r2SCAN+rVV10 gives trigonal KMgIrCl6 (space group P-31c) an average on-site harmonic force constant for potassium of 34 N/m, an average on-site harmonic force constant for magnesium of 97 N/m, an average on-site harmonic force constant for iridium of 373 N/m and an average on-site harmonic force constant for chlorine of 101 N/m.
DFT-r2SCAN predicts that monoclinic Ca2SiS4 (space group P21/m) has an electron mass 4° off the c-axis of 0.47 m0, an effective mass of conduction electrons along a direction inclined 4° to the reciprocal lattice vector a* of 0.78 m0 and a me*[010] of 0.84 m0.
DFT-HSE06 predicts that rutile CrO2 has a magnetic moment per atom of 0.67 Bohr magnetons per atom. In the lab, it shows a saturation moment per atom of 0.6667 μB (rutile, powder, 10 K, magnetometry).
DFT-r2SCAN gives tetragonal Nb2B (space group I4/mcm) a zz component of the Nb electric-field-gradient tensor in its principal axis system of 5.50 ×10²¹ V/m², a Nb-site field-gradient asymmetry parameter of 0.22, an absolute value of the nuclear quadrupole coupling constant of niobium of 42.6 MHz, a highest zero-field quadrupole resonance frequency of the Nb nuclei of 7.07 MHz, a zz component of the B electric-field-gradient tensor in its principal axis system of 1.38 ×10²¹ V/m² and a B-site field-gradient asymmetry parameter of 0.00.
DFT-r2SCAN gives orthorhombic Ca3GaAlSi2 (space group Imm2) a ΔHf of -0.56 eV per atom.
DFT-r2SCAN gives CaIrSiO6 (space group P-31c) a magnetic moment per atom of 0.00 Bohr magnetons per atom.
r2SCAN+rVV10 predicts that tetragonal K2Mg2BiSb (space group P4mm) has an average electron effective mass of 0.14 m0.
DFT-r2SCAN predicts that tetragonal SrTaNO2 (space group I4cm) has a lattice parameter a of 5.583 angstrom and a unit-cell edge length c of 8.450 angstrom.
r2SCAN+rVV10 gives β′-NbRu(101) with a cubic NbC(100) overlayer a W_sep of 3.56 J/m², a shortest distance across the interface of 2.18 angstrom and a contact potential difference Φ(NbC) − Φ(NbRu) of -0.796 eV.
DFT-HSE06 predicts that an O_i center in Ruddlesden–Popper Ba3Sn2O7 has a (0/+1) donor level above the valence band of 0.81 eV, a (0/+1) donor level below the conduction band of 2.73 eV, a (−2/0) transition level above the valence band of 2.80 eV and a (−2/0) transition level below the conduction band of 0.74 eV.
r2SCAN+rVV10 with HSE06 band edges predicts that S on Cd's site in Cd5SeS4 (space group R3m) (site 3a at 0 0 0.8) (remark: further charges may be stable) has a PL FWHM (300 K, electron capture, initial charge +1) of 0.40 eV.
DFT-r2SCAN predicts that Sr2YPt4Ge3 (space group P-4m2) has a Sr 4d partial density of states at the Fermi level per eV per Sr atom of 0.33, an Y 4d partial density of states at the Fermi level per eV per Y atom of 0.45, a Pt 5d partial density of states at the Fermi level per eV per Pt atom of 0.26, a Ge 4s partial density of states at the Fermi level per eV per Ge atom of 0.045 and a Ge 4p partial density of states at the Fermi level per eV per Ge atom of 0.39.
DFT-HSE06 gives zinc-blende CdSe (space group F-43m) a calculated band-gap energy of 1.47 eV. Experiment gives it a band gap of 1.7 eV (zincblende, 300 K).
r2SCAN with spin–orbit coupling gives holes in the valence band of hexagonal BaAu2 (space group P6/mmm) (remark: The undoped crystal's own electrons and holes change the coefficient by 10 μV/K or more up to 10²¹ per cm³ at 300 K, up to 10²¹ at 600 K and up to 10²¹ at 900 K, and the second set's often at heavier doping and lower temperature too. Those values, of which some even have their sign reversed, hang on the overlap, and on giving electrons and holes the same relaxation time. r2SCAN can close a real gap. HSE06 gives these bands no gap) a S (300 K, doping 1e+18 cm⁻³) of -7 μV K⁻¹, a S (300 K, doping 1e+19 cm⁻³) of -7 μV K⁻¹, a S (300 K, doping 1e+20 cm⁻³) of -7 μV K⁻¹ and a S (300 K, doping 1e+21 cm⁻³) of -6 μV K⁻¹.
r2SCAN with spin–orbit coupling gives monoclinic C4H6O2N2 (space group Pc) a spin splitting ΔEVB of 0.00 meV and a spin splitting of the conduction band of 1 meV.
DFT-r2SCAN predicts that tetragonal Mg2NbRh5B2 (space group P4/mbm) has a mean Bader charge on magnesium atoms of 1.64 e, a mean Bader charge on niobium atoms of 1.26 e, a mean Bader charge on rhodium atoms of -0.88 e and a mean Bader charge on boron atoms of -0.06 e.
DFT-r2SCAN predicts that a (0001) slab of hexagonal Y4AlN3 (space group P63/mmc) (Al termination above Y and, on the other side, Y termination above N) has an avg. surface energy γs of 1.63 J/m² and an average isotropic surface stress (positive = tensile) of 1.8 N/m.
DFT-r2SCAN gives tetragonal Y4Pd2O (space group I4/mmm) a zz component of the O electric-field-gradient tensor in its principal axis system of 2.71 ×10²¹ V/m², an O-site field-gradient asymmetry parameter of 0.00, an absolute value of the nuclear quadrupole coupling constant of oxygen of 1.68 MHz and a highest zero-field quadrupole resonance frequency of the O nuclei of 0.503 MHz.
r2SCAN with HSE06 band edges predicts that a N_S center in rhombohedral MgZnSeS (space group R3m) (at the allowed chemical potentials that minimize its formation energy) (remark: further charges may be stable) has an E_form at the VBM (q = +1) of 3.18 eV, an E_form at the VBM (q = 0) of 2.31 eV and an E_form at the VBM (q = -1) of 2.86 eV.
DFT-r2SCAN predicts that orthorhombic Mg5Au2Ga (space group Pbam) has an atomic volume of 18.5 Å³/atom.
DFT-r2SCAN predicts that triclinic ordered Hf0.25Zr0.75O2 (space group P-1) has a theoretical density of 6.85 g/cm3, an energy relative to competing phases of 1 meV per atom and an atomisation energy per atom of 7.60 eV per atom.
DFT-r2SCAN predicts that monoclinic YCo3P2 (space group C2/m) has a spin polarization of the density of states at the Fermi level of 28 %.
r2SCAN+rVV10 with HSE06 band edges gives Pnma K2SO4(100) on Fd-3m ZnGa2O4(111) a valence band offset (K2SO4 relative to ZnGa2O4) of -1.41 eV and a conduction band offset (K2SO4 relative to ZnGa2O4) of 1.75 eV.
r2SCAN+rVV10 with HSE06 band edges predicts that orthorhombic SrSnO3(010) with a cubic RuAl(100) overlayer (remark: this method failed a lab check: a barrier's change between two metals on one substrate) has an n-type Schottky barrier height of 0.897 eV and a p-type Schottky barrier height of 2.68 eV.
DFT-PBEsol gives tetragonal Cs2Ca2PAs (space group P4mm) an atomic volume of 34.5 Å³/atom.
DFT-r2SCAN gives β′-MoO3 (space group P21/c) a vibrational free energy at 50 K of 75 meV per atom, a vibrational free energy at 100 K of 74 meV per atom, a vibrational free energy at 200 K of 65 meV per atom, a vibrational free energy at 298 K of 50 meV per atom, a vibrational free energy at 600 K of -33 meV per atom and a vibrational free energy at 1000 K of -196 meV per atom.
AM05 gives orthorhombic NiBi2O6 (space group Pnnm) (remark: doubtful: it includes the strain energy of another functional's geometry) a ΔHf of -0.85 eV per atom.
r2SCAN shifted to the HSE06 gap with spin–orbit coupling gives cubic Cs2LiIr(CN)6 (space group Fm-3m) a threshold energy for direct absorption of 10 per micrometer of 6.87 eV, an absorption coefficient at 589 nm from direct transitions of 0.00 per μm and an ideal PCE at 0.5 μm absorber thickness (direct transitions only) of 0.0 %.
DFT-r2SCAN gives a dilute Si solute in YbPdIn2 (space group Cmcm) (remark: it replaces In; with a chemical potential of -0.42 eV for the replaced atom) an impurity solution energy relative to its pure element of 0.04 eV.
r2SCAN+U+rVV10 shifted to the HSE06 gap predicts that trigonal Ti(HPO3)2 (space group P-3) has an ordinary refractive index at 589 nm of 1.89 and a RI at 589 nm (along c) of 1.79.
DFT-HSE06 gives a Va_B center in calcite-type ScBO3 (remark: further charges may be stable) a (+1/+2) double donor level above the valence band of 1.36 eV, a (+1/+2) double donor level below the conduction band of 4.93 eV, a (−3/+1) transition level above the valence band of 2.68 eV and a (−3/+1) transition level below the conduction band of 3.62 eV.
Slack's formula on r2SCAN's elastic constants gives Lu2(CN2)3 (space group R-3c) a lattice thermal conductivity at room temperature from the Slack model of 0.727 W m-1 K-1.